Simulation summary

As measured, NaAsSe2 (Pc) has a band gap of 1.75 eV (powder, optical absorption edge). hybrid DFT (HSE06) predicts that gamma-NaAsSe₂ has a computed E_gap of 1.80 eV.

hybrid DFT (HSE06) gives trigonal CaRuVO₆ in P3̄1c, #163 a computed E_gap of 2.42 eV.

hybrid DFT (HSE06) gives Rb3Ag2MgF9 in P-3m1 a computed E_gap of 0.40 eV.

r²SCAN+D3(BJ) gives triclinic C₄H₈N₁₀O₈ in P1̄, #2 ((001) in-plane biaxial strain of +3%) a computed E_gap of 2.89 eV.

hybrid DFT (HSE06) gives Ba3Lu2O6 in I4/mmm a computed E_gap of 3.87 eV.

hybrid DFT (HSE06) predicts that orthorhombic B₂NAs in Pmn2₁, #31 (keeping the B₂NP lattice) (remark: doubtful) has a computed E_gap of 0.35 eV.

DFT (r2SCAN) gives tetragonal Co₃Rh₂Pd₄ in I4/mmm, #139 a computed E_gap of 0.00 eV.

r²SCAN+U predicts that monoclinic CaCoAs₂O₇ in P2₁/c, #14 has a computed E_gap of 3.14 eV.

hybrid DFT (HSE06) gives CoRuCuAl2 in P4mm (+3.6% shear strain between [001] and [100]) a computed E_gap of 0.00 eV.

hybrid DFT (HSE06) predicts that triclinic TlFeTiS₃ in P1̄, #2 has a computed E_gap of 1.12 eV.

rVV10 predicts that rhombohedral C₄F₆ in R3̄m, #166 (P = 3 GPa) has a computed E_gap of 5.59 eV.

hybrid DFT (HSE06) predicts that rhombohedral YScIn₂N₄ in R3̄m, #166 (P = 10 GPa) has a computed E_gap of 3.14 eV.

hybrid DFT (HSE06) gives SiBr2F10 in P21/c a computed E_gap of 5.03 eV.

hybrid DFT (HSE06) predicts that monoclinic ZnCoP₂O₇ in C2, #5 has a computed E_gap of 4.96 eV.

When GeS2 (phase not stated) is measured, the band gap is 3.4 eV. hybrid DFT (HSE06) gives orthorhombic germanium disulfide in Ibam, #72 a computed E_gap of 3.02 eV.

rSCAN predicts that rhombohedral CsNaLiLaI₆ in R3, #146 has a computed E_gap of 3.42 eV.